Calculated properties

crystal & symmetry & case & lab value & functional & remark & result \\
\hline
alpha-vanadium pentoxide & - & F on the O site, Wyckoff 4e, x = 0.25, y = 0.1, z = 0.49 & - & r2SCAN+rVV10 with HSE06 band edges & - & ZPL energy for hole capture by the 0 charge state 2.43 eV; reorganization energy for hole capture by the q = 0 defect 0.31 eV; mean phonon energy ħω for hole capture at q = 0 89 meV; Huang–Rhys factor (lower bound) for hole capture in the 0 charge state 3.4; classical energy barrier for hole capture by multiphonon emission at charge 0 3.67 eV; PL peak position for radiative hole capture by the 0 charge state 2.12 eV \\
KCr$_{3}$Se$_{3}$ & P6$_{3}$/m & for T = 300 K & - & r2SCAN meta-GGA & - & a-axis lattice thermal conductivity 0.48 W/(m K); lattice thermal conductivity κ$_{l}$ in the b direction 0.48 W/(m K); κ$_{L}$,c 5.5 W/(m K) \\
PtC & R-3m & - & - & DFT-LDA & - & average DOS within approximately ±0.2 eV of the Fermi level 0.408 states/eV per atom; mean Fermi speed 6.889 10⁵ m/s \\
CuNbF$_{6}$(100) & Fm$\bar{3}$m & F-terminated, with CuNbF$_{4}$ beneath, from the bulk band edges & - & HSE06 hybrid DFT & - & surface EA 4.3 eV \\
PbCdS$_{2}$ & R$\bar{3}$m & - & - & r2SCAN shifted to the HSE06 gap & - & theoretical excess of the optical onset over the energy gap 0.51 eV; threshold energy for direct absorption of 10 per micrometer 2.62 eV; direct absorption coefficient at 589 nm 1.1 per μm; ideal PCE at 0.5 μm absorber thickness (direct transitions only) 16.5 % \\
ScNi$_{3}$Si$_{2}$ & P6/mmm & - & - & r2SCAN meta-GGA & - & mean interband ε″ (800–2500 nm) 25 \\
SrHgGa2Cl8 & R-3 & - & - & r2SCAN+rVV10 & - & density-of-states mass of conduction electrons 0.94 m₀; effective conduction band density of states (300 K) 2.3e+19 cm⁻³; energy of the next conduction band above the lowest one 0.43 eV; hole eff. mass 8.9 m₀; hole density-of-states effective mass 15 m₀; effective valence band density of states (300 K) 1.5e+21 cm⁻³ \\
Hf$_{2}$ZrN$_{4}$(201) & C2/m & - & - & r2SCAN meta-GGA & - & VBM depth below vacuum 5.5 eV \\
RbCuCl3 & C2/c & - & - & r2SCAN+rVV10 and HSE06 & - & ion-clamped dielectric constant 3.11; phonon contribution to the static permittivity 3.95; real part of the refractive index 1.76; optical anisotropy Δn 0.128; reflectance R (hν < E$_{g}$) 0.076; electronic polarizability 12.2 Å³ per formula unit \\
CsNaHgF6 & P312 & - & - & r2SCAN meta-GGA & - & magnitude of the Hg spin magnetic moment with spin-orbit coupling 0.58 μB; magnitude of the F spin magnetic moment with spin-orbit coupling 0.23 μB \\
SrSn(001) & Cmcm & SrSn-terminated, with SrSn beneath & - & r2SCAN meta-GGA & - & directionally averaged tensile surface stress 1.4 N/m \\
SrIrAlSi2 & I-4m2 & - & - & r2SCAN meta-GGA & - & magnitude of C$_{Q}$(Al) 1.62 MHz; highest ν$_{NQR}$(Al) 0.487 MHz; principal component of the electric field gradient at the silicon site 2.03 ×10²¹ V/m² \\
ScTl$_{2}$BiS$_{4}$ & P2/m & Cd on the Bi site, on 1 of 4 sublattice sites & - & r2SCAN+SOC & - & ΔE$_{sub}$ -0.2 eV \\
WMo$_{2}$Te$_{6}$ & C2/m & under biaxial strain of +2.4% in the (001) plane & - & HISS & doubtful: the average over energy may be far from the value at the Fermi level itself, and can even change the other way & average DOS within approximately ±0.2 eV of the Fermi level 0.395 states/eV per atom \\
Sc2HfZrO & P4/mmm & - & - & r2SCAN meta-GGA & - & volume per atom 18 A^3/atom \\
UPS & P4/nmm & - & saturation moment per atom 0.3433 μB (single crystal, 20 K, vibrating-sample magnetometry) & r2SCAN meta-GGA & - & magnetization M 0.8 Bohr magnetons per atom \\
La12Co6Sn & Im-3 & - & - & r2SCAN meta-GGA & - & n(La 5d) per atom summed over filled states 2.3; centroid of the occupied La 5d PDOS (E$_{F}$ = 0) -1.52 eV; n(La 4f) per atom summed over filled states 0.2; centroid of the occupied La 4f PDOS (E$_{F}$ = 0) -1.18 eV; n(Co 3d) per atom summed over filled states 7.9; centroid of the occupied Co 3d PDOS (E$_{F}$ = 0) -1.69 eV \\
RhPd$_{2}$Sn$_{4}$ & C2/m & - & - & r2SCAN meta-GGA & - & n(Sn 5p) per atom summed over filled states 2.4; centroid of the occupied Sn 5p PDOS (E$_{F}$ = 0) -3.24 eV \\
double perovskite Sr$_{2}$ScOsO$_{6}$ & - & - & - & r2SCAN meta-GGA & - & Curie–Weiss θ -448 K \\
Al$_{2}$Si$_{2}$O$_{5}$(OH)$_{4}$ & Cc & - & Al2Si2O5(OH)4 (P1): Debye temperature 500 K (powder, calorimetric, adiabatic calorimetry); Al2Si2O5(OH)4 (kaolinite, P1): longitudinal speed of sound 5.51 km/s, transverse speed of sound 2.84 km/s & r2SCAN+rVV10 & - & K/μ 2.31; longitudinal speed of sound 5.87 km/s; transverse acoustic velocity 3.08 km/s; average speed of sound 3.44 km/s; Debye temperature θ$_{D}$ 484 K; lower limit of lattice thermal conductivity 1.5 W/(m K) \\
YFe$_{5}$Al$_{7}$ & Imm2 & - & - & r2SCAN meta-GGA & - & ΔE$_{f}$ -0.4 eV atom⁻¹ \\
PdGeTe & P2$_{1}$3 & neutral Pd-on-Ge antisite, 24-site supercell & - & r2SCAN+SOC & - & average DOS within approximately ±0.4 eV of the Fermi level 0.356 states/eV per atom \\
Fm$\bar{3}$m BaS (100) on P6$_{3}$/mmc WS$_{2}$ (0001) & - & - & - & r2SCAN+rVV10 & - & separation work 0.359 J m-2; minimum interfacial distance 3.37 angstrom; interface dipole barrier -0.381 eV \\
Pt$_{3}$TeO$_{2}$Se$_{3}$ & Cm & - & - & HSE06 hybrid DFT & - & theoretical band gap E$_{g}$ 1.0 eV \\